crystal & symmetry & functional & Os spin magnetic moment m$_s$ [μ_B] & lab value \\
\hline
NaOsO$_3$ & Pnma, no. 62 & B3LYP & 1.21 & ordered moment 1 μB (perovskite, for Os) \\